DFT results

Within r2SCAN, rhombohedral CuGePS (R3m) is found to have an average on-site harmonic force constant for copper of 88 N/m, an average on-site harmonic force constant for germanium of 206 N/m, an average on-site harmonic force constant for phosphorus of 189 N/m and an average on-site harmonic force constant for sulfur of 167 N/m. amorphous La2Si2O7 was studied in r2SCAN+rVV10 (remark: a learned potential made the glass; this method failed its lab check; its conductivities tend to be low), where its thermal conductivity (Allen-Feldman, 100 K) equals 0.354 W m-1 K-1, its thermal conductivity (Allen-Feldman, 150 K) equals 0.458 W m-1 K-1, its thermal conductivity (Allen-Feldman, 200 K) equals 0.530 W m-1 K-1, its thermal conductivity (Allen-Feldman, 250 K) equals 0.580 W m-1 K-1, its thermal conductivity (Allen-Feldman, 400 K) equals 0.665 W m-1 K-1 and its thermal conductivity (Allen-Feldman, 500 K) equals 0.695 W m-1 K-1. Within HSE06, CsMgTiBr6 (C2) is found to have a theoretical band-gap energy of 2.66 eV. Within PBEsol+D3(BJ), Ga3AlPAs3 (Amm2) is found to have a min. optical phonon freq. at Γ (imag. as negative) of 55.17 cm⁻¹. Within PBEsol, tetragonal Au15AgIn4 (P4/mmm) is found to have a mean density of states in a window of roughly ±0.4 eV centred on EF of 0.327 states/eV per atom. IrPtSi2 (Pmc21) (3 + 3 superlattice) was studied in PBEsol, where its volume per atom equals 14.5 Å³ per atom. orthorhombic Lu(SeO3)Cl (Pnma) was studied in r2SCAN, where its wavenumber of the highest-lying longitudinal polar phonon equals 908 cm⁻¹. Within PET-OMat-S (machine-learned potential), PtPd3Ni4 (I4/mmm) is found to have a volume per atom of 13.2 Å³ per atom. rhombohedral Mg2Hf2Pt3 (R-3m) was studied in HSE06, where its mean density of states in a window of roughly ±0.4 eV centred on EF equals 0.358 states/eV per atom. Within r2SCAN, ScPt on diamond(110) is found to have a specific interfacial energy of 3.45 J/m^2. Within PBEsol, BaZn3Al4 (P4/mmm) is found to have a C33 of 123.5 GPa, a C44 of 45.63 GPa, a polycrystalline Poisson's ratio ν (Hill average) of 0.246, a polycrystalline longitudinal elastic wave velocity vl of 5.011 km s⁻¹, a transverse wave speed cT in a polycrystalline solid of 2.907 km s⁻¹ and a Debye temperature derived from elastic moduli of 355.4 K. Within r2SCAN shifted to the HSE06 gap, tetragonal PtIrO4 (I4_1md) is found to have a refractive index n (λ → ∞) of 4.23, an optical dielectric constant of 17.9, an index of refraction at 589 nm of 1.93, an optical birefringence (λ → ∞) of 0.359, a 589 nm birefringence of 0.337 and a direct absorption onset at α = 1 μm⁻¹ of 1.27 eV. Within r2SCAN+rVV10, a film of orthorhombic Ta3I7(110) on orthorhombic Sr2PdO3(001) is found to have an interfacial work of separation of 0.23 J/m^2, a d_min (film–substrate) of 2.94 angstrom and an interface dipole (ID) of 1.97 eV. triclinic C5H10Cl4N3O2P3 (P-1) was studied in r2SCAN+rVV10, where its volume per atom equals 12.8 Å³ per atom. Measurements on it find a volume of 13.27 Å³/atom (120 K, diffraction). Electrons in Ag3PSe4 (I-42m) was studied in r2SCAN with spin–orbit coupling (remark: The undoped crystal's own electrons and holes change the coefficient by 10 μV/K or more up to 10¹⁸ per cm³ at 900 K, and the second set's often at heavier doping and lower temperature too. Those values hang on the gap, and on giving electrons and holes the same relaxation time. r2SCAN usually makes a gap too narrow. HSE06 gives these bands a gap of 1.29 eV), where its thermopower at 300 K for a doping level of 1e+18 cm⁻³ equals -226 μV/K, its thermopower at 300 K for a doping level of 1e+19 cm⁻³ equals -81 μV/K and its thermopower at 300 K for a doping level of 1e+20 cm⁻³ equals -26 μV/K. rhombohedral NiTeF6 (R-3) was studied in r2SCAN+U, where its maximum sphere-projected spin moment equals 1.75 μB.